Computed values

diamond-cubic Si, diffusion of interstitial boron, q=+1 / r2SCAN / 3D migration barrier: 0.74 eV
ZnSc₈ (space group #139) / r2SCAN / scandium 3d density of states at the Fermi energy per eV per scandium atom: 1.10 / zinc 3d density of states at the Fermi energy per eV per zinc atom: 0.013
Li2CdSnS4 (space group Pmn21), Li vacancy / r²SCAN with HSE06 band edges (remark: further charges may be stable) / E_ZPL (electron capture, initial charge 0): 2.04 eV / reorganisation energy λ for electron capture by a centre of charge 0: 0.61 eV / average phonon energy for electron capture in charge state 0: 28 meV / lower limit on the Huang–Rhys factor for electron capture by a center of charge 0: 21.5 / classical electron capture barrier for charge state 0: 0.85 eV / photoluminescence peak energy for radiative recombination of a conduction-band electron with the defect in charge state 0: 1.43 eV
AlAg₂BSe₄(102) surface (space group #82), 2 Se termination above Ag₂AlBSe, from the bulk band edges / r2SCAN / surface EA: 4.02 eV
RuBaO₄Cl (space group #2) / r2SCAN / formation energy from the elements: -1.63 eV/atom
IrMgNaH₆ (space group #216) / MACE-MPA-0 (machine-learned potential) / lowest zone-centre optic mode frequency (negative when imaginary): 137.8 1/cm
EuSrI₄ (space group #10) / r²SCAN+rVV10 / net magnetization: 1.17 Bohr magnetons per atom
Nb₃TiC₄ (space group #221) / LDA / V/N: 10.6 Å^3/atom
SnPd₁₅Sc₄ (space group #123) / r2SCAN / color coordinate L*: 81 / a*: -2 / CIELAB b*: -8 / colour coordinate C* (CIELAB): 8
TiZrPb₂O₆ (space group #8), mobile holes (h⁺) / HSE06+SOC / maximum S²σ/τ at 300 K for abs(S) ≥ 100 μV/K: 3.6 ×10¹⁰ W/(m K² s) / maximum S²σ/τ at 600 K for abs(S) ≥ 100 μV/K: 32 ×10¹⁰ W/(m K² s)
alpha-quartz SiO₂ (space group #154), lead-on-silicon substitution (Pb_Si) / r²SCAN with HSE06 band edges / zero-phonon transition energy for hole capture by the q = -1 defect: 4.62 eV / structural relaxation energy after a defect of charge -1 captures a hole: 1.23 eV / average phonon energy ⟨ħω⟩ for hole trapping at a defect of charge -1: 81 meV / lower bound on the HR factor for hole capture at charge -1: 15.2 / ΔE_b (classical, nonradiative hole capture, q = -1): 2.32 eV / PL band maximum ħω_max for radiative capture of a VBM hole in charge state -1: 3.39 eV
NbSc₂LiO₆ (space group #146), biaxially strained by +4.5% in the (0001) plane / HSE06+BSE / electron–hole binding energy of the lowest direct excitonic state: 1.003 eV / lowest optically allowed excitonic transition energy: 4.442 eV / refractive index at 589 nm including excitonic effects: 2.205
Pt₈TaZr (space group #65) / LDA / formation energy from the elements: -0.38 eV/atom
tetragonal KN3 (space group I4/mcm) / r2SCAN / formation energy from the elements: -0.19 eV/atom [experimental value: formation enthalpy -1.7 kJ/mol, or -0.004405 eV/atom (298 K, tabulated standard enthalpy of formation)]
V₂Sr₂O₇ (space group #12), molybdenum-on-vanadium substitution (Mo_V) / r²SCAN with HSE06 band edges / unpaired electron count at charge +1: 0.00 / unpaired electron count at charge 0: 1
NiCoFeTa (space group #47) / r2SCAN / avg. Bader charge (Ta): 1.20 e / avg. Bader charge (Fe): -0.11 e / avg. Bader charge (Co): -0.48 e / avg. Bader charge (Ni): -0.60 e
CsNa3(NO3)4 (space group R32) / r²SCAN shifted to the HSE06 gap / E_onset (direct absorption, α = 1/μm): 5.59 eV / calculated E_onset − E_g: 0.78 eV / E_onset (direct absorption, α = 10/μm): 6.42 eV / linear absorption coefficient (direct transitions, 589 nm): 0.00 per μm / η_max of an ideal 0.5 μm thick solar cell (direct transitions only): 0.0 %
La2O2Se (space group P-3m1) / r2SCAN / incompressibility: 98 GPa
bilayer with PtSeTe on top of Mo₀.₇₅W₀.₂₅Te₂ / r²SCAN+rVV10 with HSE06 band edges / conduction band offset ΔE_c (positive if lower in Mo₀.₇₅W₀.₂₅Te₂): 0.0308 eV
ringwoodite (Mg₂SiO₄) / HSE06 / calculated band gap: 7.02 eV [experimental value: Mg2SiO4 (forsterite, Pnma): band gap 8.4 eV (single crystal)]
delafossite ScCuO2 (space group R-3m), Mo substituting for Sc, 1 in 7 / PBEsol (remark: doubtful) / total spin moment per cell: 3 μ_B / maximum spin magnetic moment on a single atom: 2.253 μ_B
C₇H₈BBrO₃ (space group #2) / r²SCAN+SOC / r2SCAN band gap with spin-orbit coupling: 3.45 eV
Mg₃Se₂Te (space group #9), phosphorus-on-selenium substitution (P_Se) (site 1 of 2), 1 out of 16 / PBEsol / total spin moment per cell: 1 μ_B / maximum spin magnetic moment on a single atom: 0.341 μ_B
Ti₂Mn₂CoS₈ (space group #12) / r2SCAN / cobalt electric field gradient (V_zz): 1.68 ×10²¹ V/m² / Co-site field-gradient asymmetry parameter: 0.02 / unsigned quadrupole coupling constant (QCC) of Co: 17.1 MHz / highest Co NQR frequency: 3.66 MHz / manganese electric field gradient (V_zz): 1.80 ×10²¹ V/m² / Mn-site field-gradient asymmetry parameter: 0.25
MnCaAsH(100) surface (space group #129), film thickness 3.8 Å / LDA / net magnetization: 0.84 Bohr magnetons per atom
MnS₆F₂ (space group #12), spins antiparallel between neighbouring (110) planes / DD-r²SCANH / net magnetization: 0.00 Bohr magnetons per atom
Ir₆CaGe₃Si (space group #187) / r2SCAN / unsigned quadrupole coupling constant (QCC) of Ge: 33.3 MHz / highest Ge NQR frequency: 5.13 MHz / Si-site field-gradient asymmetry parameter: 0.00
Sn₄Pd₂CaSr(010) surface (space group #38), Sn4Pd2CaSr termination above Sn4Pd2CaSr / r2SCAN / vertical relaxation of surface palladium (negative towards the centre of the slab): -0.21 angstrom / vertical relaxation of surface calcium (negative towards the centre of the slab): -0.24 angstrom / vertical relaxation of surface tin (negative towards the centre of the slab): 0.15 angstrom / vertical relaxation of surface strontium (negative towards the centre of the slab): 0.11 angstrom
Nb₄TaS₈ (space group #194) / r2SCAN / calculated band gap: 0.00 eV
MgCr2Pd8 (space group C2/m) / r2SCAN / second-order elastic constant C11: 249 GPa / second-order elastic constant C12: 130 GPa / second-order elastic constant C13: 86.9 GPa / second-order elastic constant C22: 206 GPa / second-order elastic constant C23: 129 GPa / second-order elastic constant C33: 247 GPa
AlAgS₂ (space group #156), mobile holes (h⁺) / r²SCAN+SOC / Seebeck coefficient at 600 K and a carrier concentration of 1e+18 cm⁻³: 758 μV K⁻¹ / Seebeck coefficient at 600 K and a carrier concentration of 1e+19 cm⁻³: 560 μV K⁻¹ / Seebeck coefficient at 600 K and a carrier concentration of 1e+20 cm⁻³: 363 μV K⁻¹ / Seebeck coefficient at 600 K and a carrier concentration of 1e+21 cm⁻³: 180 μV K⁻¹
BiMgO₅As (space group #2) / r2SCAN / formation energy from the elements: -1.87 eV/atom